Calculated properties

Crystal, Symmetry, System, measured, Functional, Remark, Result
Rh₂Mg, P6₃/mmc, -, -, r2SCAN meta-GGA, -, colour CIELAB (L*) 81; colour CIELAB (a*) 3; colour CIELAB (b*) -2; colour CIELAB (C*) 4
TlBiTe₂ (thallium bismuth telluride), R3̄m, "lead substituting for bismuth, at the allowed chemical potentials that minimize its formation energy", -, r2SCAN+rVV10 with HSE06 band edges, -, formation energy with Fermi level at valence band top (charge 0) 0.19 eV; formation energy with Fermi level at valence band top (charge -1) 0.19 eV
TiNiP, Pnma, "neutral P vacancy, P-rich", -, r2SCAN meta-GGA, -, unrelaxed formation energy 3.96 eV
Al₂Ga₂Mg₃, Immm, -, -, r2SCAN meta-GGA, -, reflectance (450 nm) 79 %; reflectance (550 nm) 80 %; reflectance (633 nm) 80 %; reflectance (650 nm) 80 %
PtBa₅Se₄, I4/mmm, for T = 600 K, -, r2SCAN+rVV10, -, median free path (heat carriers) 11 nm; median speed (heat carriers) 1.5 km/s; median lifetime (heat carriers) 6.9 ps
Cu₂NiMg₄, R3̄m, -, -, r2SCAN meta-GGA, -, width of hyperbolic range 0.00 eV; mean interband ε2 from 800 to 2500 nm 38
Sc4Ru5Al, P4/mmm, -, -, r2SCAN meta-GGA, -, resistivity times mean free path along worst axis 12.5 ×10⁻¹⁶ Ω m²; spin polarisation of current 2 %
(112)-oriented Hf₂Ge surface, I4/mcm, -, -, RPBE, "on (112), with the saddle 0.41 eV below the gas", barrier to splitting gaseous H2O in RPBE 0.00 eV
Al₄Ga₂PdLa, P4/mmm, -, -, r2SCAN meta-GGA, -, elastic constant (C11) 182 GPa; elastic constant (C12) 37.2 GPa; elastic constant (C13) 65.3 GPa; elastic constant (C33) 162 GPa; elastic constant (C44) 65.8 GPa; elastic constant (C66) 49.7 GPa
(110)-oriented Au₁₆WY₁₅ surface, Fm3̄m, -, -, r2SCAN meta-GGA, -, surface energy 1.07 J/m2
In8GeO8, Fm-3m, (110) surface, -, GGA-PBEsol, -, work function 4.51 eV
non-crystalline La₁₈.₁₈Si₁₈.₁₈O₆₃.₆₄ (at.%), -, yttrium substituting for lanthanum, -, HSE06 hybrid DFT, this method failed its lab check; a learned potential made the glass; the carrier often lies away from the defect, standard deviation over sites of the transition level above valence band (+1/0) 0.31 eV; standard deviation over sites of the transition level above valence band (0/-1) 0.32 eV
VSnO₂, P1̄, -, -, r2SCAN+U+rVV10, -, formation energy -1.86 eV/atom
C₂₀H₁₄N₂, P1̄, at a pressure of 1 GPa, -, rVV10, -, hole mass (harmonic mean over directions) 2.667 m_e
bilayer with SnSe on top of BiOI, -, -, -, HSE06 with r2SCAN's spin-orbit shift, "unreliable, as it has next to no gap", calculated lower sheet's gap 2.015 eV; calculated upper sheet's gap 1.510 eV
BiLaO₃, C2/c, -, -, r2SCAN meta-GGA, -, distance to the next valence band 0.00 eV
HfCu₂Se₃, C2/m, hydrogen interstitial, -, r2SCAN with HSE06 band edges, -, zero phonon line (electron capture at charge 0) 0.64 eV; relaxation energy (electron capture at charge 0) 0.64 eV
AlSiP, R3m, -, -, SCAN+rVV10, -, formation energy -0.43 eV/atom
PdSb₃Se₆, P2₁/m, -, -, r2SCAN+rVV10, -, states at Fermi level with spin-orbit coupling 0.23 per eV per atom
Ge₂O₃F₂, P1̄, for T = 300 K, -, r2SCAN meta-GGA, -, median free path (heat carriers) 31 nm; median speed (heat carriers) 3.8 km/s; median lifetime (heat carriers) 7.3 ps
RhMg₂Ca₃, C2/c, -, -, r2SCAN meta-GGA, -, width of hyperbolic range 0.00 eV; mean interband ε2 from 800 to 2500 nm 31
Al₄BaO₇, Pmn2₁, for T = 300 K, -, r2SCAN meta-GGA, -, cubic forces at classical thermal displacements percent of harmonic 15; four phonon percent of heat carrying phonons scattering 10; tunnelling percent of conductivity 17
TiBaTeO₆, P312, -, -, r2SCAN meta-GGA, -, field gradient Vzz (Ba) -9.77 ×10²¹ V/m²; field gradient's asymmetry (Ba) 0.00; quadrupole coupling size (Ba) 55.7 MHz; highest NQR line (Ba) 27.9 MHz; field gradient Vzz (Ti) 1.14 ×10²¹ V/m²; field gradient's asymmetry (Ti) 0.00
BiPt₂Er₅, I4/mcm, -, -, r2SCAN meta-GGA, -, permittivity at 633 nm (ε1) -2.4; permittivity at 633 nm (ε2) 14
Y(NH3)(BH4)3, Cmc21, -, -, r2SCAN+rVV10, -, density 1.45 g/cm³
AmBe₂K₂F₈, R3̄m, -, -, r2SCAN meta-GGA, -, formation energy -3.49 eV/atom
Ta₂PuRb₂O₇, I4/mmm, -, -, r2SCAN+U, -, colour CIELAB (L*) 36; colour CIELAB (a*) -3; colour CIELAB (b*) -4; colour CIELAB (C*) 5
Ga₂Te₂Se, Cc, -, "Ga2Te2Se (defect zincblende, periodic 2D vacancy structures, F-43m): bulk modulus = 45 GPa (powder, 300 K, high-pressure X-ray diffraction in diamond anvil cell)", r2SCAN+rVV10, -, gap slope with pressure -71.9 meV/GPa; calculated gap slope with log volume 2.15 eV; calculated least direct gap slope with log volume 2.15 eV; hydrostatic bulk modulus 29.8 GPa
Cs4PoS, P4/mmm, -, -, r2SCAN + SOC, -, r2SCAN gap with the coupling 1.50 eV
Zr₂B, R3̄m, -, -, r2SCAN meta-GGA, -, electron phonon coupling lambda 0.53; three lowest branches share of lambda 53 %; superconducting temperature 1.6 K; superconducting temperature anisotropic 1.8 K; superconducting temperature by McMillan's formula 1.8 K; superconducting temperature by Allen and Dynes formula 1.8 K
In₂KClBr₂, I4/mmm, -, -, HLE16, -, calculated band gap 2.93 eV
NaLiSO₄, I4̄, -, "NaLiSO4 (trigonal 3m, P31c): refractive index = 1.495 (along c)", HSE06+BSE, -, binding energy of the lowest direct exciton 2.075 eV; refractive index at 589 nm with excitons 1.522